compound, symmetry, case, method, remark, enthalpy of formation [eV atom⁻¹], experiment
Ag2InAlSe4, Pc, -, r²SCAN+rVV10, -, -0.60, -
AlB2P2As, I-4m2, -, PET-OMAD-S (machine-learned potential), -, -0.18, -
CuIr3, Pm-3m, -, r2SCAN meta-GGA, -, 0.21, -
CdAl2Se4, Pc, -, HSEsol, -, -0.95, -
NpCoGa5, P4/mmm, -, DFT (PBEsol), -, -0.31, -
AcAuAl, Imm2, -, r2SCAN meta-GGA, -, -0.75, -
ordered ZrSe0.75S0.25, Pm-3m, -, r2SCAN meta-GGA, -, -1.25, -
RaRu2Sb2, I4/mmm, -, r²SCAN+rVV10, -, -0.46, -
Li2MgPb3, Cmmm, -, r2SCAN meta-GGA, -, -0.25, -
ordered CoSe0.5S1.5, P21, -, r2SCAN meta-GGA, -, -0.41, -
Sr(N3)2, Fddd, -, r2SCAN meta-GGA, -, -0.24, "formation enthalpy = 7.193 kJ/mol, or 0.01065 eV/atom (thermochemical measurement)"
ordered Ga0.5Al0.5P0.5Sb0.5, R3m, -, PET-OMat-S (machine-learned potential), -, -0.28, -
Pt3Cd, Pm-3m, -, DFT (PBEsol), -, -0.16, -
CsCoF5, P4/m, -, r²SCAN+U, -, -2.17, -
Ca3SbH(BH4)2, P21, nonmagnetic calculation, r2SCAN meta-GGA, -, -0.55, -
Hf3VN4, P4/mmm, -, r2SCAN meta-GGA, doubtful: it includes the strain energy of another functional's geometry, -1.83, -
Rb2LiMgCl5, P4/mmm, -, r²SCAN+rVV10, -, -2.22, -
Bi3O4Cl, P4/mmm, -, r²SCAN+rVV10, -, -1.42, -
EuGe2-type CaSi2, -, -, r2SCAN meta-GGA, -, -0.41, "CaSi2 (6-layer polytype, R-3m): formation enthalpy = -113.4 kJ/mol, or -0.3918 eV/atom (powder, 298 K, Knudsen effusion mass spectrometry and microbalance)"
SrB4O7, Cm, -, r2SCAN meta-GGA, -, -2.69, "SrB4O7 (orthorhombic, Pmn21): formation enthalpy = -3332.6 kJ/mol (298 K)"
Ca2MgN2, I4/mmm, -, r2SCAN meta-GGA, -, -0.80, -
Hg2Ta2O7, Fd-3m, -, r2SCAN meta-GGA, -, -2.15, -
AcSI, Pnma, -, r2SCAN meta-GGA, -, -2.24, -
LiLaWH9, P-6m2, -, DFT (PBEsol), -, -0.37, -
AgBi3Te3S2, P21/m, -, DFT (PBE), -, -0.24, -
WSi3C4, P3m1, -, DFT-LDA, -, 0.04, -
K3Au2F9, C2/m, -, DFT (PBEsol), -, -1.86, -
Li2SiF6, P-31m, -, r2SCAN meta-GGA, -, -3.35, Li2SiF6 (P321): formation enthalpy = -704.4 kcal/mol (298 K)
Tl2ZnSiS4, C2/m, -, DFT (PBE), -, -0.43, -
Hf2SnC MAX phase, P63/mmc, -, r²SCAN+rVV10, -, -0.87, -
MgB2O4, C2/c, -, r2SCAN meta-GGA, -, -2.73, -
LiLuO2, Fd-3m, -, r2SCAN meta-GGA, -, -3.08, -